Simulation summary

We ran r2SCAN+U on tetragonal Mg₃CoFe₈O₁₆ (space group I4̄2d, #122) and found that its shear modulus is 74 GPa and its Young's modulus is 195 GPa. We ran r²SCAN on orthorhombic MgIrSi₂ (space group Cmcm, #63) and found that its average Bader volume of Mg is 5.6 Å³, its average Bader volume of Ir is 25.5 Å³ and its average Bader volume of Si is 15.0 Å³. We ran r2SCAN+rVV10 with HSE06 band edges on cubic ZrO₂(111) with a cubic CoAl(111) overlayer (remark: this method failed a lab check: a barrier's change between two metals on one substrate) and found that its Schottky barrier Φ_n is 1.58 eV and its Schottky barrier Φ_p is 3.41 eV. Measurements on LaNi4Al (alloy, P6/mmm) find a formation enthalpy of -283.2 kJ/mol (298.15 K, solution calorimetry in HCl). We ran PBEsol on orthorhombic LaNi₄Al (space group Cmmm, #65) and found that its formation energy is -0.5 eV atom⁻¹. We ran HSE06 on cubic RbLi₂Bi (space group Fm3̄m, #225) and found that its atomic volume is 27 Å³ per atom. We ran vdW-DF2 on a (001)-oriented surface of tetragonal CrBr₂ (space group P4₂/mnm, #136) (5.6 Å thick film) and found that its E_vac − E_F is 5.7 eV. We ran mBEEF on tetragonal GeNb₂SiSb₂ (space group P4̄m2, #115) and found that its mean density of states in a window of roughly ±0.2 eV centred on E_F is 0.163 states/eV per atom. When a freestanding sheet of trigonal La₂SnI₂ (space group P3̄m1, #164) (1-layer slab) is calculated with rVV10, the cleaving energy is 0.3 J/m^2.